{"formula": "CuMnPtO6", "sg": "P-31c", "xc": "r2SCAN", "energy above the convex hull [meV/atom]": 117, "cohesion energy [eV atom⁻¹]": 4.25, "total density of states (TDOS) at EF [per eV per atom]": 0.19, "unenhanced Sommerfeld coefficient γ [mJ/(mol K²)]": 3.96, "crystal density [g/cm^3]": 7.59, "ΔHf (incl. SOC) [eV atom⁻¹]": -0.949}
{"formula": "Mg3MnO4", "sg": "I4/mmm, tetragonal", "xc": "PBEsol, harmonic", "ω_upper/ω_lower for the first phonon band gap (PBEsol, 1 if none)": 1, "phonon zero-point energy (ZPE) with the PBEsol functional [meV/atom]": 64.1, "S_vib (298 K, PBEsol) [J/(mol K)]": 134.4, "ρc_v (PBEsol, harmonic, 298 K) [MJ/(m³·K)]": 3.37}
{"formula": "Cu3Co4Ge2", "sg": "P-3m1, trigonal", "xc": "PBEsol+DMFT", "γ [mJ/(mol K²)]": 51.084}
{"formula": "HfFe6Ge4Si2", "sg": "P6/mmm, hexagonal", "xc": "r2SCAN", "energy above the convex hull [meV/atom]": 0.0, "cohesion energy [eV atom⁻¹]": 4.81, "total density of states (TDOS) at EF [per eV per atom]": 0.30, "unenhanced Sommerfeld coefficient γ [mJ/(mol K²)]": 9.1, "crystal density [g/cm^3]": 8.23, "ΔHf (incl. SOC) [eV atom⁻¹]": -0.257}
{"formula": "TiPtGe", "sg": "P21/m", "xc": "PBEsol+DMFT", "γ [mJ/(mol K²)]": 6.264}
{"formula": "CuAlTeSe", "sg": "I212121, orthorhombic", "xc": "r2SCAN+rVV10, harmonic", "band-edge frequency ratio f_upper/f_lower of the first phononic bandgap calculated with r2SCAN (1 if no gap exists)": 1.62, "zero-point energy EZP from r2SCAN phonons [meV/atom]": 32.1, "r2SCAN vibrational entropy at 298 K [J/(mol K)]": 141.2}
{"formula": "scheelite-type scandium orthovanadate (ScVO4)", "xc": "r2SCAN", "average linear thermal expansion coefficient at 300 K [ppm/°C]": 6.609, "Grüneisen constant γ at 300 K": 1.191, "Cp (300 K) [J/(mol K)]": 109.50, "S_298.15 [J/(mol K)]": 99.12, "experiment": "ScVO4 (zircon, I41/amd): linear thermal expansion coefficient = 12.95 10⁻⁶/K (along c, 293 to 1473 K, high-temperature XRD)"}
{"formula": "SrNi2BiSb", "sg": "P21/m, monoclinic", "xc": "r2SCAN", "energy above the convex hull [meV/atom]": 60, "cohesion energy [eV atom⁻¹]": 3.64, "total density of states (TDOS) at EF [per eV per atom]": 0.55, "unenhanced Sommerfeld coefficient γ [mJ/(mol K²)]": 6.50, "crystal density [g/cm^3]": 8.22, "ΔHf (incl. SOC) [eV atom⁻¹]": -0.428}
{"formula": "Ho3YIn4Te8", "sg": "R-3m", "xc": "r2SCAN+rVV10", "remark": "4f levels left out", "energy above the convex hull [meV/atom]": 21, "total density of states (TDOS) at EF [per eV per atom]": 0.018, "unenhanced Sommerfeld coefficient γ [mJ/(mol K²)]": 0.6, "crystal density [g/cm^3]": 6.50, "ΔHf (incl. SOC) [eV atom⁻¹]": -1.117}
{"formula": "La5ON4", "sg": "Immm, orthorhombic", "xc": "r2SCAN", "energy above the convex hull [meV/atom]": 2, "cohesion energy [eV atom⁻¹]": 6.05, "total density of states (TDOS) at EF [per eV per atom]": 0.18, "unenhanced Sommerfeld coefficient γ [mJ/(mol K²)]": 4.2, "crystal density [g/cm^3]": 6.95}
{"formula": "LaCoGaSi", "sg": "Cmcm, orthorhombic", "case": "in the LaPtGaSi lattice", "xc": "PBEsol+DMFT", "γ [mJ/(mol K²)]": 10.188}
{"formula": "Mn2CrGeS6", "sg": "R3, rhombohedral", "xc": "r2SCAN", "energy above the convex hull [meV/atom]": 130, "cohesion energy [eV atom⁻¹]": 3.88, "total density of states (TDOS) at EF [per eV per atom]": 0.25, "unenhanced Sommerfeld coefficient γ [mJ/(mol K²)]": 5.9, "crystal density [g/cm^3]": 3.93}
{"formula": "Ti4Nb4Al", "sg": "Fmmm, orthorhombic", "xc": "r2SCAN", "energy above the convex hull [meV/atom]": 84, "cohesion energy [eV atom⁻¹]": 5.39, "total density of states (TDOS) at EF [per eV per atom]": 1.00, "unenhanced Sommerfeld coefficient γ [mJ/(mol K²)]": 21.24, "crystal density [g/cm^3]": 6.19}
{"formula": "Zr2Au3", "sg": "I4/mmm, tetragonal", "xc": "r2SCAN", "energy above the convex hull [meV/atom]": 64, "cohesion energy [eV atom⁻¹]": 4.92, "total density of states (TDOS) at EF [per eV per atom]": 0.62, "unenhanced Sommerfeld coefficient γ [mJ/(mol K²)]": 7.25, "crystal density [g/cm^3]": 13.3, "ΔHf (incl. SOC) [eV atom⁻¹]": -0.619}
{"formula": "triniobium germanide (Nb3Ge)", "sg": "Pm-3m, cubic", "xc": "PBEsol+DMFT", "γ [mJ/(mol K²)]": 9.128, "experiment": "Nb3Ge (amorphous): Sommerfeld coefficient = 4 ×10⁻⁴ k_B/K per atom (low-temperature specific heat)"}
{"formula": "NdRhIn2", "sg": "Cmcm", "xc": "r2SCAN, quasi-harmonic to first order, at constant pressure, with the electrons' part, if any", "CP (r²SCAN, T = 300 K) [J/(mol K)]": 101.2}
{"formula": "dinickel boride (Ni2B)", "sg": "Fm-3m, cubic", "xc": "r2SCAN", "energy above the convex hull [meV/atom]": 38, "cohesion energy [eV atom⁻¹]": 5.42, "total density of states (TDOS) at EF [per eV per atom]": 0.40, "unenhanced Sommerfeld coefficient γ [mJ/(mol K²)]": 2.82, "crystal density [g/cm^3]": 7.62, "experiment": "Ni2B (CuAl2 type, I4/mcm): density = 7.9 g/cm³"}
{"formula": "iron-cobalt-hafnium metallic glass (54 at.% Fe, 28 at.% Co and 18 at.% Hf)", "xc": "r2SCAN", "remark": "a learned potential made the glass", "vibrational entropy at 300 K [k_B per atom]": 3.88, "zero-point energy (ZPE) [meV/atom]": 33.3}
{"formula": "amorphous germanium-arsenic-selenium (31 at.% Ge, 19 at.% As and 50 at.% Se)", "xc": "r2SCAN+rVV10", "remark": "a learned potential made the glass", "vibrational entropy at 300 K [k_B per atom]": 4.74, "zero-point energy (ZPE) [meV/atom]": 27.9}
{"formula": "C-type lanthanum sesquioxide (La2O3)", "xc": "r2SCAN", "300 K volume [Å³ per atom]": 18.58, "density at 300 K [g/cm^3]": 5.82, "B_static [GPa]": 119, "bulk modulus at 0 K [GPa]": 116, "bulk modulus at 300 K [GPa]": 115, "Cp at 300 K [J/(mol K)]": 109.5, "experiment": "volume = 18.62 Å³/atom (diffraction), density = 5.898 g/cm³ (cubic); La2O3 (P-3m1): bulk modulus = 102 GPa (powder, high-pressure X-ray diffraction), heat capacity = 108.8 J/(mol K) (298.15 K, evaluated compilation)"}
{"formula": "Sr2Pd5P2", "sg": "P4/mmm, tetragonal", "xc": "r2SCAN", "energy above the convex hull [meV/atom]": 140, "cohesion energy [eV atom⁻¹]": 4.19, "total density of states (TDOS) at EF [per eV per atom]": 0.36, "unenhanced Sommerfeld coefficient γ [mJ/(mol K²)]": 7.56, "crystal density [g/cm^3]": 7.91}
{"formula": "Sr2NdTaO6", "sg": "P21/c, monoclinic", "xc": "r2SCAN", "CV,m at 50 K [J/(mol K)]": 47, "CV,m at 100 K [J/(mol K)]": 107, "CV,m at 200 K [J/(mol K)]": 175, "CV,m at 298 K [J/(mol K)]": 206, "CV,m at 600 K [J/(mol K)]": 236, "CV,m at 1000 K [J/(mol K)]": 244}
{"formula": "BaCuAgSb2", "sg": "P4/nmm, tetragonal", "xc": "r2SCAN+rVV10", "energy above the convex hull [meV/atom]": 0.0, "cohesion energy [eV atom⁻¹]": 3.61, "total density of states (TDOS) at EF [per eV per atom]": 0.35, "unenhanced Sommerfeld coefficient γ [mJ/(mol K²)]": 4.05, "crystal density [g/cm^3]": 7.40, "ΔHf (incl. SOC) [eV atom⁻¹]": -0.590}
{"formula": "tetragonal triiron boride (Fe3B)", "sg": "I-4, tetragonal", "xc": "r2SCAN", "300 K volume [Å³ per atom]": 10.00, "density at 300 K [g/cm^3]": 7.40, "B_static [GPa]": 196, "bulk modulus at 0 K [GPa]": 192, "bulk modulus at 300 K [GPa]": 188, "Cp at 300 K [J/(mol K)]": 87.2, "experiment": "density = 7.3 g/cm³ (tetragonal, theoretical density)"}
{"formula": "MgRh3Ga2", "sg": "P-3m1, trigonal", "xc": "r2SCAN", "energy above the convex hull [meV/atom]": 0.0, "cohesion energy [eV atom⁻¹]": 4.73, "total density of states (TDOS) at EF [per eV per atom]": 0.21, "unenhanced Sommerfeld coefficient γ [mJ/(mol K²)]": 2.88, "crystal density [g/cm^3]": 9.52}
{"formula": "CuSbAsTe", "sg": "R-3m, rhombohedral", "xc": "r2SCAN+rVV10", "energy above the convex hull [meV/atom]": 29, "cohesion energy [eV atom⁻¹]": 3.15, "total density of states (TDOS) at EF [per eV per atom]": 0.36, "unenhanced Sommerfeld coefficient γ [mJ/(mol K²)]": 3.40, "crystal density [g/cm^3]": 6.22, "ΔHf (incl. SOC) [eV atom⁻¹]": -0.025}
{"formula": "TaCo2Al", "sg": "Fm-3m, cubic", "case": "uniaxial strain ε = -0.75% along [110]", "xc": "PBEsol+DMFT", "γ [mJ/(mol K²)]": 19.928}
{"formula": "MnNi3", "sg": "Pmmn", "xc": "r2SCAN", "energy above the convex hull [meV/atom]": 72, "cohesion energy [eV atom⁻¹]": 4.43, "total density of states (TDOS) at EF [per eV per atom]": 0.74, "unenhanced Sommerfeld coefficient γ [mJ/(mol K²)]": 6.96, "crystal density [g/cm^3]": 8.52}
{"formula": "Cs2Sb3Te6", "sg": "C2/m, monoclinic", "xc": "r2SCAN+rVV10, harmonic, at constant volume", "lattice specific heat at 298 K in the harmonic approximation (r2SCAN) [J/(mol K)]": 271}
{"formula": "Hf2Zr", "sg": "I4/mmm, tetragonal", "xc": "r2SCAN", "energy above the convex hull [meV/atom]": 93, "cohesion energy [eV atom⁻¹]": 6.06, "total density of states (TDOS) at EF [per eV per atom]": 1.37, "unenhanced Sommerfeld coefficient γ [mJ/(mol K²)]": 9.69, "crystal density [g/cm^3]": 10.91, "ΔHf (incl. SOC) [eV atom⁻¹]": 0.074}
{"formula": "La3Ru4Sn13", "sg": "Pm-3n, cubic", "xc": "r2SCAN", "energy above the convex hull [meV/atom]": 0.0, "cohesion energy [eV atom⁻¹]": 4.42, "total density of states (TDOS) at EF [per eV per atom]": 0.43, "unenhanced Sommerfeld coefficient γ [mJ/(mol K²)]": 20.0, "crystal density [g/cm^3]": 8.26, "ΔHf (incl. SOC) [eV atom⁻¹]": -0.454}
{"formula": "SrVNiAs2", "sg": "I-4m2", "xc": "PBEsol+DMFT", "γ [mJ/(mol K²)]": 34.925}